We ran PET-OMAD-S (machine-learned potential) on CuAu-ordered InGaSb2 and found that its lowest zone-center optical phonon frequency (negative if imaginary) is 44.15 cm^-1, its mean coefficient of linear thermal expansion at T = 300 K is 1.855 ppm/°C, its Grüneisen parameter at 300 K is 0.189, its C_p at 300 K is 96.16 J/(mol K) and its entropy S at T = 298.15 K is 168.36 J/(mol K). We ran DFT (PBEsol) on LiPd2Sn (Fm-3m, cubic) and found that its lowest zone-center optical phonon frequency (negative if imaginary) is 121.0 cm^-1, its mean coefficient of linear thermal expansion at T = 300 K is 13.73 ppm/°C, its Grüneisen parameter at 300 K is 2.056, its C_p at 300 K is 95.72 J/(mol K) and its entropy S at T = 298.15 K is 140.24 J/(mol K). In experiments on Na3Sb (P63/mmc), the standard entropy is 176.2 J/(mol K) (298 K). When cubic Na3Sb (Fm-3m) is calculated with DFT-LDA, the lowest zone-center optical phonon frequency (negative if imaginary) is 92.14 cm^-1, the mean coefficient of linear thermal expansion at T = 300 K is 41.77 ppm/°C, the Grüneisen parameter at 300 K is 1.986, the C_p at 300 K is 103.68 J/(mol K) and the entropy S at T = 298.15 K is 167.72 J/(mol K). Experimentally, Li2Se (Fm-3m) has a heat capacity of 71.47 J/(mol K) (298.15 K) and a standard entropy of 71.2 J/(mol K) (298 K). We ran DFT (PBEsol) on antifluorite Li2Se and found that its lowest zone-center optical phonon frequency (negative if imaginary) is 288.1 cm^-1, its mean coefficient of linear thermal expansion at T = 300 K is 23.31 ppm/°C, its Grüneisen parameter at 300 K is 1.207, its C_p at 300 K is 66.75 J/(mol K) and its entropy S at T = 298.15 K is 75.00 J/(mol K). When AlBN2 (P-4m2, tetragonal) is calculated with DFT (PBEsol), the lowest zone-center optical phonon frequency (negative if imaginary) is 423.5 cm^-1, the mean coefficient of linear thermal expansion at T = 300 K is 3.321 ppm/°C, the linear thermal expansivity normal to the c-axis at 300 K is 3.914 ppm/°C, the c-axis coefficient of thermal expansion (CTE) at 300 K is 2.136 ppm/°C, the Grüneisen parameter at 300 K is 1.002 and the C_p at 300 K is 51.84 J/(mol K). We ran DFT (PBEsol) on half-Heusler MgCuSb and found that its lowest zone-center optical phonon frequency (negative if imaginary) is 165.5 cm^-1, its mean coefficient of linear thermal expansion at T = 300 K is 15.74 ppm/°C, its Grüneisen parameter at 300 K is 1.752, its C_p at 300 K is 72.96 J/(mol K) and its entropy S at T = 298.15 K is 103.02 J/(mol K). Experimentally, SiC (6H, P63mc) at ambient pressure has a linear thermal expansion coefficient of 4.3 10⁻⁶/K (in the basal plane). Experimentally, SiC (alpha, P63mc) at ambient pressure has a heat capacity of 26 J/(mol K) (ceramic, 298 K, hot-pressed). Experimentally, SiC (phase not stated) at ambient pressure has a linear thermal expansion coefficient of 4.7 10⁻⁶/K (mean value) and a Grüneisen parameter of 0.76 (300 K). Experimentally, SiC (α, P63mc) at ambient pressure has a linear thermal expansion coefficient of 4.7 10⁻⁶/K (along c). When 2H-SiC (external pressure of 6 GPa) is calculated with DFT (PBEsol), the lowest zone-center optical phonon frequency (negative if imaginary) is 252.2 cm^-1, the mean coefficient of linear thermal expansion at T = 300 K is 1.907 ppm/°C, the linear thermal expansivity normal to the c-axis at 300 K is 1.878 ppm/°C, the c-axis coefficient of thermal expansion (CTE) at 300 K is 1.966 ppm/°C, the Grüneisen parameter at 300 K is 0.643 and the C_p at 300 K is 26.58 J/(mol K). We ran DFT (PBEsol) on BAlP2 (P3m1, trigonal) and found that its lowest zone-center optical phonon frequency (negative if imaginary) is 118.5 cm^-1, its mean coefficient of linear thermal expansion at T = 300 K is 3.181 ppm/°C, its linear thermal expansivity normal to the c-axis at 300 K is 4.247 ppm/°C, its c-axis coefficient of thermal expansion (CTE) at 300 K is 1.048 ppm/°C, its Grüneisen parameter at 300 K is 0.517 and its C_p at 300 K is 74.68 J/(mol K). In experiments on ZnO (P63mc) at ambient pressure, the Grüneisen parameter is 0.64 (298 K). In experiments on ZnO (hexagonal, P63mc) at ambient pressure, the linear thermal expansion coefficient is 4 10⁻⁶/K (single crystal, whisker) and the heat capacity is 40.2 J/(mol K) (single crystal). In experiments on ZnO (zincite, P63mc) at ambient pressure, the standard entropy is 43.9 J/(mol K) (298 K). We ran PET-OMAD-S (machine-learned potential) on ZnO (external pressure of 12 GPa) and found that its lowest zone-center optical phonon frequency (negative if imaginary) is 67.78 cm^-1, its mean coefficient of linear thermal expansion at T = 300 K is -1.564 ppm/°C, its Grüneisen parameter at 300 K is -0.314, its C_p at 300 K is 38.76 J/(mol K) and its entropy S at T = 298.15 K is 45.26 J/(mol K). We ran DFT (PBEsol) on Li2AuGe (F-43m, cubic) and found that its lowest zone-center optical phonon frequency (negative if imaginary) is 128.3 cm^-1, its mean coefficient of linear thermal expansion at T = 300 K is 21.61 ppm/°C, its Grüneisen parameter at 300 K is 1.818, its C_p at 300 K is 92.92 J/(mol K) and its entropy S at T = 298.15 K is 125.00 J/(mol K). We ran DFT (PBEsol) on PdAsS (P2_13, cubic) and found that its lowest zone-center optical phonon frequency (negative if imaginary) is 99.10 cm^-1, its mean coefficient of linear thermal expansion at T = 300 K is 8.043 ppm/°C, its Grüneisen parameter at 300 K is 1.317, its C_p at 300 K is 70.53 J/(mol K) and its entropy S at T = 298.15 K is 90.45 J/(mol K). When Al2PSb (P3m1) is calculated with DFT (PBEsol), the lowest zone-center optical phonon frequency (negative if imaginary) is 64.20 cm^-1, the mean coefficient of linear thermal expansion at T = 300 K is 3.115 ppm/°C, the linear thermal expansivity normal to the c-axis at 300 K is 3.719 ppm/°C, the c-axis coefficient of thermal expansion (CTE) at 300 K is 1.905 ppm/°C, the Grüneisen parameter at 300 K is 0.412 and the C_p at 300 K is 87.84 J/(mol K). When chalcopyrite AgAlSe2 is calculated with PET-OMAD-S (machine-learned potential), the lowest zone-center optical phonon frequency (negative if imaginary) is 22.79 cm^-1, the mean coefficient of linear thermal expansion at T = 300 K is 7.054 ppm/°C, the Grüneisen parameter at 300 K is 0.781, the C_p at 300 K is 93.16 J/(mol K) and the entropy S at T = 298.15 K is 153.36 J/(mol K). We ran PET-OMAD-S (machine-learned potential) on L12 ScIn3 and found that its lowest zone-center optical phonon frequency (negative if imaginary) is 89.85 cm^-1, its mean coefficient of linear thermal expansion at T = 300 K is 15.30 ppm/°C, its Grüneisen parameter at 300 K is 1.577, its C_p at 300 K is 99.08 J/(mol K) and its entropy S at T = 298.15 K is 167.32 J/(mol K). We ran DFT (PBEsol) on TaNiSi (F-43m, cubic) and found that its lowest zone-center optical phonon frequency (negative if imaginary) is 239.2 cm^-1, its mean coefficient of linear thermal expansion at T = 300 K is 6.923 ppm/°C, its Grüneisen parameter at 300 K is 1.616, its C_p at 300 K is 69.96 J/(mol K) and its entropy S at T = 298.15 K is 88.02 J/(mol K). We ran DFT (PBEsol) on Li2AuSn (F-43m, cubic) (external pressure of 4 GPa) and found that its lowest zone-center optical phonon frequency (negative if imaginary) is 132.8 cm^-1, its mean coefficient of linear thermal expansion at T = 300 K is 14.91 ppm/°C, its Grüneisen parameter at 300 K is 1.617, its C_p at 300 K is 92.00 J/(mol K) and its entropy S at T = 298.15 K is 127.56 J/(mol K). We ran DFT (PBEsol) on WRuSi (F-43m, cubic) and found that its lowest zone-center optical phonon frequency (negative if imaginary) is 214.5 cm^-1, its mean coefficient of linear thermal expansion at T = 300 K is 4.660 ppm/°C, its Grüneisen parameter at 300 K is 1.470, its C_p at 300 K is 67.56 J/(mol K) and its entropy S at T = 298.15 K is 77.58 J/(mol K). We ran DFT (PBEsol) on LaGa2 (P6/mmm, hexagonal) and found that its lowest zone-center optical phonon frequency (negative if imaginary) is 61.48 cm^-1, its mean coefficient of linear thermal expansion at T = 300 K is 12.01 ppm/°C, its linear thermal expansivity normal to the c-axis at 300 K is 12.71 ppm/°C, its c-axis coefficient of thermal expansion (CTE) at 300 K is 10.61 ppm/°C, its Grüneisen parameter at 300 K is 1.477 and its C_p at 300 K is 74.46 J/(mol K). When NaHg2 (P6/mmm, hexagonal) is calculated with DFT (PBEsol), the lowest zone-center optical phonon frequency (negative if imaginary) is 28.01 cm^-1, the mean coefficient of linear thermal expansion at T = 300 K is 40.81 ppm/°C, the linear thermal expansivity normal to the c-axis at 300 K is 21.40 ppm/°C, the c-axis coefficient of thermal expansion (CTE) at 300 K is 79.63 ppm/°C, the Grüneisen parameter at 300 K is 2.248 and the C_p at 300 K is 80.40 J/(mol K). We ran DFT (PBEsol) on Ga2BP3 (P3m1, trigonal) and found that its lowest zone-center optical phonon frequency (negative if imaginary) is 73.22 cm^-1, its mean coefficient of linear thermal expansion at T = 300 K is 4.886 ppm/°C, its linear thermal expansivity normal to the c-axis at 300 K is 5.741 ppm/°C, its c-axis coefficient of thermal expansion (CTE) at 300 K is 3.175 ppm/°C, its Grüneisen parameter at 300 K is 0.742 and its C_p at 300 K is 122.16 J/(mol K). We ran DFT (PBEsol) on Co2ZrSi2 (I4/mmm, tetragonal) and found that its lowest zone-center optical phonon frequency (negative if imaginary) is 174.2 cm^-1, its mean coefficient of linear thermal expansion at T = 300 K is 7.390 ppm/°C, its Grüneisen parameter at 300 K is 1.634, its C_p at 300 K is 108.70 J/(mol K) and its entropy S at T = 298.15 K is 113.60 J/(mol K). We ran DFT (PBEsol) on NiCuAl2 (R3m, rhombohedral) and found that its lowest zone-center optical phonon frequency (negative if imaginary) is 101.2 cm^-1, its mean coefficient of linear thermal expansion at T = 300 K is 16.17 ppm/°C, its Grüneisen parameter at 300 K is 2.057, its C_p at 300 K is 94.68 J/(mol K) and its entropy S at T = 298.15 K is 114.68 J/(mol K). We ran DFT (PBEsol) on FeSi-type RuSi (P2_13, cubic) and found that its lowest zone-center optical phonon frequency (negative if imaginary) is 162.8 cm^-1, its mean coefficient of linear thermal expansion at T = 300 K is 5.601 ppm/°C, its Grüneisen parameter at 300 K is 1.402, its C_p at 300 K is 43.20 J/(mol K) and its entropy S at T = 298.15 K is 44.86 J/(mol K). Experimentally, Sc (P63/mmc) has a linear thermal expansion coefficient of 10 10⁻⁶/K, a Grüneisen parameter of 1.16 (hcp (α), 298 K), a heat capacity of 25.2 J/(mol K) (293 K) and a standard entropy of 34.6 J/(mol K) (298.15 K, evaluated compilation). We ran DFT (PBEsol) on hcp Sc (P63/mmc) and found that its lowest zone-center optical phonon frequency (negative if imaginary) is 135.6 cm^-1, its mean coefficient of linear thermal expansion at T = 300 K is 8.889 ppm/°C, its Grüneisen parameter at 300 K is 0.872, its C_p at 300 K is 25.10 J/(mol K) and its entropy S at T = 298.15 K is 34.02 J/(mol K).